r²SCAN gives Ca₂CoTeO₆ (P2₁/c, No. 14) (magnetic ordering: ferromagnetic) a unit-cell parameter a of 5.442 Å, a lattice parameter b of 5.604 Å, a lattice constant c of 9.410 Å, a theoretical density of 5.122 g/cm3, a mean distance to the closest neighbouring atom of 2.027 Å and a β angle of the conventional unit cell of 125.0 degrees. When Ca2CoTeO6 (P21/c) is measured, a = 5.457 Å (295 K, X-ray and neutron powder diffraction, on the paper's own axes). rev-vdW-DF2 predicts that K₃B₆O₁₀Br (R3m, No. 160) has a unit-cell parameter a of 10.145 Å and a lattice constant c of 8.830 Å. Experiment gives it a = 10.115, c = 8.859 Å (293 K, diffraction). r²SCAN predicts that the point defect W_Pd in TaPd (P4/nmm, No. 129) (12.5% W-doped) has a unit-cell parameter a of 3.273 Å, a lattice constant c of 6.160 Å, an average distance from the impurity site to the 14 nearest atoms of 2.952 Å and a lattice volume change on a per-atom basis of 0.669 %. r²SCAN gives Ti4AuC2Sb (P-6m2) a unit-cell parameter a of 3.147 Å, a lattice constant c of 13.40 Å, a theoretical density of 7.718 g/cm3 and a mean distance to the closest neighbouring atom of 2.322 Å. r2SCAN+D4 gives Ba3GeS5 (Pnma) a unit-cell parameter a of 12.044 Å, a lattice parameter b of 9.572 Å and a lattice constant c of 8.629 Å. Experimentally, it has a = 12.053, b = 9.55, c = 8.598 Å (296 K, diffraction, on the paper's own axes). r²SCAN gives Ga₂S₂Te (I4₁md, No. 109) (+0.75% (110) biaxial strain) a unit-cell parameter a of 7.148 Å, a lattice constant c of 10.30 Å, a theoretical density of 4.178 g/cm3, a mean distance to the closest neighbouring atom of 2.354 Å, a shortest Te–neighbor distance in the first coordination shell of 2.562 Å and a longest center-to-vertex distance in the Te coordination polyhedron of 2.562 Å. r²SCAN gives the point defect Sr_Ba in BaPtGa₂ (R3̄m, No. 166) (on 1 of 8 sublattice sites) a unit-cell parameter a of 4.297 Å, a lattice constant c of 17.97 Å, an average distance from the impurity site to the 20 nearest atoms of 3.824 Å and a lattice volume change on a per-atom basis of -0.852 %. GGA-PBEsol predicts that RbCo₂Se₂ (I4/mmm, No. 139) has a unit-cell parameter a of 3.817 Å, a lattice constant c of 13.59 Å, a theoretical density of 6.060 g/cm3, a mean distance to the closest neighbouring atom of 2.532 Å and a shortest interatomic contact of 2.311 Å. r2SCANh predicts that ilmenite FeTiO₃ has a unit-cell parameter a of 5.065 Å and a lattice constant c of 14.055 Å. Experiment gives it a = 5.093, c = 14.055 Å (ilmenite). GGA-PBEsol predicts that LaAlTa₂O₈ (Cm, No. 8) has a unit-cell parameter a of 15.03 Å, a lattice parameter b of 3.855 Å and a lattice constant c of 5.618 Å. r²SCAN predicts that B8 AlAs has a unit-cell parameter a of 3.757 Å, a lattice constant c of 5.912 Å, a theoretical density of 4.684 g/cm3, a mean distance to the closest neighbouring atom of 2.625 Å and an average bond length from As to its 6 closest atoms of 2.625 Å. In the lab, AlAs (zincblende, F-43m) shows a density of 3.76 g/cm³. GGA-PBEsol predicts that Sr₅Ga₂Bi (Fmmm, No. 69) has a unit-cell parameter a of 11.93 Å, a lattice parameter b of 11.94 Å and a lattice constant c of 15.53 Å.